Crystal, Space group, System, Method, Result, experiment
RbCuSe, P4/nmm, -, DFT (r2SCAN), electronic permittivity by r2SCAN 6.28, -
Rb₂Te₅, Cmcm, -, hybrid DFT (HSE06), theoretical band gap 0.66 eV, -
Sm4O4Se3, Amm2, -, DFT (PBE), density 6.98 g/cm³; energy above competing phases -13 meV/atom, Sm4O4Se3 (phase not stated): density = 7.08 g/cm³ (directly measured density)
NiRh3Al3, R-3, -, DFT (r2SCAN), magnetic moment 0.00 μB per atom, -
CaHf₄O₉, I-4, -, DFT (r2SCAN), formation energy -3.69 eV per atom, -
Mg₂Zn₂SeTe₃, Fmm2, "-1.5% uniaxial strain along [100], other dimensions held", DFT (r2SCAN), theoretical smallest direct gap 2.051 eV, -
Al, I41/amd, -, DFT (r2SCAN), volume 18.8 Å³ per atom, Al (Fm-3m): volume = 16.60 Å³/atom (diffraction)
ScAgSe₂, P-3m1, +1.5% biaxial strain in the (0001) plane, rev-vdW-DF2, volume 22.1 Å³ per atom, -
BaThS₆, Pm-3, -, Slack's formula on r2SCAN's elastic constants, lattice thermal conductivity at 300 K by Slack's formula 11.4 W/(m K), -
rock-salt BaSe, -, +0.5% biaxial strain in the (001) plane, DFT (PBEsol), longitudinal speed of sound in a polycrystal 3.692 km/s; transverse speed of sound in a polycrystal 2.109 km/s; elastic Debye temperature 212.2 K, -
Hf6OsSb2, P-62m, -, "PET-OMat, quasi-harmonic to first order (on a structure that the potential relaxed and DFT didn't)", mean linear thermal expansion at 300 K by a learned potential 6.2 10⁻⁶/K; mean linear thermal expansion from 300 to 1000 K by a learned potential 6.4 10⁻⁶/K; thermal expansion along a at 300 K by a learned potential 2.5 10⁻⁶/K; thermal expansion along b at 300 K by a learned potential 2.5 10⁻⁶/K; thermal expansion along c at 300 K by a learned potential 13.6 10⁻⁶/K, -
SrWO4, I-42m, -, DFT (PBE), volume 16.9 Å³ per atom, -